Computed values

Ni3Sn-type LaAl3 [P63/mmc] by optB86b-vdW → V/N 22.1 Å³/atom
Tc2FeKO8 [C2/m] by r2SCAN+U → V/N 16.6 Å³/atom
Pd2Sr3O6 [C2/c] by r2SCAN → hole effective mass at 2° from [101] 4.0 m₀, hole effective mass at 21° from [10−1] 14 m₀, mh* (∥ b) 15 m₀
Ba2LaTi2O7 [I4/mmm] by r2SCAN+U → V/N 14.1 Å³/atom
HgCaBaP2 [Cmc21] by r2SCAN+rVV10 → shortest Hg–P distance 2.60 Å, shortest Ca–P distance 2.87 Å, shortest Ba–P distance 3.19 Å
SnCaBa [Pnma], calculated at 300 K by r2SCAN → third- to second-order force ratio F3/F2 in percent at classical thermal displacements 19, percentage contribution of four-phonon processes to the scattering of heat-carrying phonons 11, percentage contribution of tunneling to thermal conductivity 5
alpha-quartz GeO2 [P3121], Al–Si complex (Al_Ge–Si_Ge) by HSE06 → E_bind for (Al_Ge-Si_Ge)¹⁺ from Al_Ge¹⁺ + Si_Ge⁰ (energy released on pairing) 0.00 eV, E_bind for (Al_Ge-Si_Ge)⁰ from Al_Ge⁰ + Si_Ge⁰ (energy released on pairing) 0.07 eV, E_bind for (Al_Ge-Si_Ge)¹⁻ from Al_Ge¹⁻ + Si_Ge⁰ (energy released on pairing) 0.02 eV
ZnZr2C [R-3m] by r2SCAN → real relative permittivity (n² − k²) at 633 nm 2.3, imaginary relative permittivity (2nk) at 633 nm 13
Sn2HfGeO8 [Cmm2] by r2SCAN (remark: without LO-TO splitting) → highest-frequency Γ mode without LO–TO splitting 796 1/cm
cubic ScPd3 (110) on a hexagonal CaIn2P2 (10-10) substrate by r2SCAN+rVV10 (remark: this method failed a lab check: work of separation) → separation work 2.54 J m-2
SnGeSi4 [P3m1], P = 1 GPa by LDA → V/N 21.9 Å³/atom
CuNiLa2 [Amm2], lattice parameters set to La2PdCu values by HSE06 → D(E) averaged from about 0.2 eV below to about 0.2 eV above EF 0.798 states/eV per atom, mean carrier speed at the Fermi energy 3.421 10⁵ m/s
Sn4Ag3CaSr2 [P-4m2] by r2SCAN → reflectance at 450 nm 48 %, reflectance at 550 nm 51 %, reflectance at 633 nm 56 %, reflectance at 650 nm 58 %
InNb2Ti2 [C2/m] by r2SCAN → avg. Im ε_inter for λ from 800 to 2500 nm 45
PaSrTl2Br8 [P2/m] by HSE06 → theoretical lowest direct bandgap 3.27 eV
RuTa4C2 [Cmcm] by r2SCAN → avg. Im ε_inter for λ from 800 to 2500 nm 40
SnULi2Se4 [P2/m] by r2SCAN → VB effective density of states at 300 K 5.4e+19 cm⁻³, valence-band separation Ev1 − Ev2 within the VBM spin channel 0.04 eV, separation of the valence-band edges of the two spin channels 0.01 eV
cubic RuAl (111) on a cubic ZrO2 (111) substrate by r2SCAN+rVV10 → shortest nearest-neighbour distance across the interface 1.86 Å
KMgP3O9 [P-6c2], K vacancy, in the growth that favours it most by r2SCAN with HSE06 band edges (remark: further charges may be stable) → energy of formation for net charge 0 with the electron chemical potential at the VBM 1.36 eV, energy of formation for net charge -1 with the electron chemical potential at the VBM 3.00 eV
CsCl-type AgLa [Pm-3m] by r2SCAN → cell length a 3.819 Å [experiment: a = 3.792 Å (1.8 K, neutron diffraction)]
YLaO2H2 [P-4m2] by MACE-MPA-0 (machine-learned potential) → heat of formation -2.37 eV atom⁻¹
Au2Nb3 [I4/mmm], uniaxial [100] strain of +1.5% by PBEsol → softest optical mode frequency at q = 0 (negative if unstable) 95.44 1/cm
PbCs2Cl4 [I4/mmm] by r2SCAN+rVV10 → energy above the convex hull 31 meV per atom, atomization energy per atom 3.37 eV atom⁻¹, density 3.79 g/cm³, heat of formation with spin-orbit effects included -1.907 eV atom⁻¹
Sn2Ti3Ni3Li4O16 [P1] by r2SCAN+U → average Li Bader charge 0.89 e, average Ni Bader charge 1.41 e, average Ti Bader charge 2.38 e, average Sn Bader charge 2.57 e, average O Bader charge -1.25 e
Ta5W2 [R-3m] by PBEsol → D(E) averaged from about 0.2 eV below to about 0.2 eV above EF 0.967 states/eV per atom, Voigt–Reuss–Hill shear modulus 81.35 GPa, aggregate Young's modulus Y (VRH) 218.9 GPa, C11 340.5 GPa, C12 183.4 GPa, C13 175.4 GPa
Ni4Al [I4/m], compare: mixture by PBEsol → GGA-PBEsol atomic volume 10.81 Å³/atom, PBEsol formation energy -0.325 eV atom⁻¹, largest magnetic moment on any atom in GGA-PBEsol 0.00 Bohr magnetons
WSi2 in contact with Cd2SeTe (110) by r2SCAN with HSE06 band edges (remark: this method failed a lab check: a barrier's change between two contacts on one III–V crystal; this method failed a lab check: a barrier's change between two nitrides or other such compounds on Si or Ge) → barrier height ΦBn 0.00148 eV, barrier height ΦBp 1.10 eV
Ta5W4Ni [P4/mmm] by N12 → heat of formation -0.07 eV atom⁻¹
Sn2Rh [I4/mcm] by vdW-DF-cx → softest optical mode frequency at q = 0 (negative if unstable) 89.11 1/cm
RuMg23Y6 [Fm-3m] by r2SCAN → reflectance at 450 nm 69 %, reflectance at 550 nm 70 %, reflectance at 633 nm 69 %, reflectance at 650 nm 69 %
InS [P63/mmc] by r2SCAN+rVV10 shifted to the HSE06 gap → long-wavelength refractive index 2.55, electronic part of the relative permittivity (εel) 6.52, real part of the complex refractive index at 589 nm 2.77, birefringence in the long-wavelength limit 0.128, birefringence at 589 nm 0.238, E_onset (direct absorption, α = 1/μm) 1.77 eV
bilayer Hg3AsSe4I by r2SCAN+rVV10 (remark: this method failed a lab check: normal stiffness) → normal interface stiffness (Knn) 43.9 GPa/nm